NiAs-type CoSb in P63/mmc / r2SCAN / energy above hull: 68 meV/atom / states at Fermi level: 0.49 per eV per atom / unenhanced Sommerfeld coefficient: 2.30 mJ/(mol K²) / density: 8.97 g/cm³ / formation energy with spin-orbit coupling: -0.023 eV/atom [experiment: density = 8.8 g/cm³, formation enthalpy = -39.2 kJ/mol (at 298 K, by direct synthesis calorimetry)]
Ca2LaAg9 in R-3m / r2SCAN / energy above hull: 28 meV/atom / cohesive energy: 3.05 eV/atom / states at Fermi level: 0.53 per eV per atom / unenhanced Sommerfeld coefficient: 15.0 mJ/(mol K²) / density: 7.66 g/cm³
W2Cr3Ge in R-3m / r2SCAN / energy above hull: 152 meV/atom / cohesive energy: 4.90 eV/atom / states at Fermi level: 0.79 per eV per atom / unenhanced Sommerfeld coefficient: 11.22 mJ/(mol K²) / density: 12.47 g/cm³ / formation energy with spin-orbit coupling: 0.154 eV/atom
Na2AgPuBr8 in P2/m / r²SCAN+rVV10 / energy above hull: 60 meV/atom / cohesive energy: 3.03 eV/atom / states at Fermi level: 0.21 per eV per atom / unenhanced Sommerfeld coefficient: 6.0 mJ/(mol K²) / density: 4.72 g/cm³ / formation energy with spin-orbit coupling: -1.280 eV/atom
Ca2Sc2Sn2O in I4/mmm / r2SCAN / energy above hull: 0.0 meV/atom / cohesive energy: 4.64 eV/atom / states at Fermi level: 0.10 per eV per atom / unenhanced Sommerfeld coefficient: 1.61 mJ/(mol K²) / density: 4.35 g/cm³ / formation energy with spin-orbit coupling: -1.555 eV/atom
YCu2AlSi in I4mm / r2SCAN / energy above hull: 53 meV/atom / cohesive energy: 4.56 eV/atom / states at Fermi level: 0.30 per eV per atom / unenhanced Sommerfeld coefficient: 3.55 mJ/(mol K²) / density: 5.49 g/cm³
YSc2Ag2 in P4/mbm / r2SCAN / energy above hull: 93 meV/atom / cohesive energy: 3.74 eV/atom / states at Fermi level: 1.03 per eV per atom / unenhanced Sommerfeld coefficient: 12.15 mJ/(mol K²) / density: 5.73 g/cm³
Ca2Zn3In5 in Ibam / r2SCAN / energy above hull: 45 meV/atom / cohesive energy: 2.39 eV/atom / states at Fermi level: 0.28 per eV per atom / unenhanced Sommerfeld coefficient: 6.6 mJ/(mol K²) / density: 6.02 g/cm³